ZrFe2P2 (space group P-3m1) | r²SCAN | nearest neighbours (Fe–P) 2.23 Å | nearest neighbours (Zr–P) 2.71 Å
GaVO3 (space group P6_3/mmc) | r2SCAN+U shifted to the HSE06 gap | refractive index at long wavelengths 2.01 | electronic permittivity 4.03 | refractive index at 589 nm 2.05 | birefringence at long wavelengths 0.083 | birefringence at 589 nm 0.087 | Abbe number 29
La3MgAlS7 (space group P6_3), at a temperature of 600 K | r²SCAN | lattice thermal conductivity (a) 0.99 W/(m K) | lattice thermal conductivity (b) 0.99 W/(m K) | lattice thermal conductivity (c) 1.6 W/(m K)
ordered Hg0.75Zn0.25Te (space group Pm), uniaxial strain ε = -1.2% along [100] | GGA-PBEsol (remark: without LO-TO splitting) | top optical phonon 174 cm-1
La2BiN (space group P4/nmm) | r2SCAN+rVV10 | interband ε2 (0.5 eV) 6.7 | interband ε2 (0.75 eV) 5.5 | interband ε2 (1 eV) 4.7 | interband ε2 (1.25 eV) 5.0 | interband ε2 (1.5 eV) 5.8 | interband ε2 (2 eV) 7.6
Mg4In3Ga2 (space group C2/m), (1 0 0) face, film thickness 9.2 Å | MS-B86bl | work function 3.87 eV
cubic CsPbF3 (space group Pm-3m) | r²SCAN (remark: has imaginary modes) | electronic permittivity 2.84 | refractive index 1.69 | birefringence 0.000 | reflectance below the gap 0.065 | electronic polarisability 10.2 Å³ per formula unit | highest polar longitudinal frequency 350 cm-1; vs experimental value: refractive index = 1.599 (powder, at 589 nm, grain immersion)
Mg3ScS4 (space group Cmmm) | r²SCAN | elastic constant (C11) 143 GPa | elastic constant (C12) 36.2 GPa | elastic constant (C13) 49.4 GPa | elastic constant (C22) 156 GPa | elastic constant (C23) 35.1 GPa | elastic constant (C33) 147 GPa
Ba2BiInS5 (space group Cmc2_1), Eu_Bi | r2SCAN+rVV10 with HSE06 band edges | emission width at 300 K (hole capture at charge -1) 0.31 eV
LaFeSi2 (space group C2/m) | HSE | density of states within about 0.4 eV of the Fermi level 0.567 states/eV per atom
SrAg3Al2 (space group Cmcm) | r²SCAN | quadrupole coupling size (Al) 3.10 MHz | highest NQR line (Al) 0.902 MHz
Cd8Al (space group I4/mmm) | GGA-PBEsol | lowest optical phonon at the zone centre (negative if imaginary) 49.49 cm⁻¹
AgGaTe2 (space group I-42d) | strained cells' levels (r2SCAN, without spin-orbit coupling) | holes' deformation potential 2.6 eV
DyY3S6 (space group P2_1/m) | r2SCAN+rVV10 | shear modulus 34 GPa | Young's modulus 90 GPa
LiNiAcF6 (space group P312) | r2SCAN+U | other spins edge below the valence band top 0.15 eV | other spins edge above the conduction band bottom 0.47 eV
BaAgMnCl6 (space group P-31c) | r2SCAN+U+rVV10 | quadrupole coupling size (Cl) 28.3 MHz | highest NQR line (Cl) 14.5 MHz
La2Pt6ZnP (space group Pmmn) | r²SCAN | field gradient Vzz (La) 2.66 ×10²¹ V/m² | field gradient's asymmetry (La) 0.26 | quadrupole coupling size (La) 13.2 MHz | highest NQR line (La) 2.82 MHz | field gradient Vzz (Zn) -6.68 ×10²¹ V/m² | field gradient's asymmetry (Zn) 0.07
NaUI4 (space group C2/m) | r2SCAN+rVV10 shifted to the HSE06 gap | calculated onset above band gap 0.04 eV | onset of direct absorption at 10 per μm 4.94 eV | direct absorption at 589 nm 5.8 per μm | efficiency of an ideal solar cell 0.5 μm thick by direct absorption 22.5 %
Pnma PrScO3(001) on Fm-3m Mg2Sn(110) | r2SCAN+rVV10 | work of separation 1.47 J/m² | shortest distance across 1.93 Å | interface dipole -1.63 eV
Rb4HgBi2 (space group R-3m) | r2SCAN+rVV10 | energy above hull 0.0 meV/atom | cohesive energy 1.78 eV/atom | density 4.54 g/cm³ | formation energy with spin-orbit coupling -0.489 eV/atom
Ca2CdO3 (space group P-3m1) | DFT-LDA (remark: without LO-TO splitting) | top optical phonon 506 cm-1
FeP3O9 (space group P212121) | r2SCAN+U shifted to the HSE06 gap | onset of direct absorption at 1 per μm 4.45 eV | calculated onset above band gap 0.03 eV | onset of direct absorption at 10 per μm 4.55 eV | direct absorption at 589 nm 0.00 per μm | efficiency of an ideal solar cell 0.5 μm thick by direct absorption 0.0 %
Fr4OBr2 (space group I4/mmm) | r2SCAN+rVV10 | nearest neighbours (Fr–O) 2.84 Å | nearest neighbours (Fr–Br) 3.80 Å
ScInSe2 (space group R3m), Ni_Sc | r2SCAN+rVV10 with HSE06 band edges (remark: further charges may be stable) | transition level above valence band (-1/-3) 0.29 eV | transition level below conduction band (-1/-3) 0.11 eV
BiNi2Te3 (space group P-3m1) | r2SCAN+rVV10 | states at the Fermi level 0.58 per eV per atom
Nb9WO25 (space group C2), (001) surface, ending in O over O | r2SCAN+U | work function 8.73 eV
amorphous hafnium yttrium silicon oxynitride (Y/(Hf+Y+Si) = 0.33, Si/(Hf+Y+Si) = 0.09, N/(N+O) = 0.22) | r2SCAN+rVV10 (remark: a learned potential made the glass) | density 7.71 g/cm³
CaCu3S3 (space group R-3) | r²SCAN | interband ε2 (3 eV) 0.47 | interband ε2 (5 eV) 5.2
TiCo2Ni (space group P4/mmm) | r²SCAN | nearest neighbours (Co–Co) 2.50 Å | nearest neighbours (Ti–Ni) 2.50 Å
CaCo2SiSb (space group I4mm), biaxial ε∥ = -2.4%, (001) plane | rMS-RPBEl | density of states within about 0.2 eV of the Fermi level 0.367 states/eV per atom
K3Cu3Th2S7 (space group Cmcm) | r²SCAN | mean Bader basin volume (K) 20.8 Å³ | mean Bader basin volume (Cu) 13.7 Å³ | mean Bader basin volume (Th) 20.5 Å³ | mean Bader basin volume (S) 30.1 Å³
LiRuCl2F4 (space group P-421m) | r2SCAN+rVV10 | electron mass (in the ab plane) 7.9 m_e | electron mass (along c) 27 m_e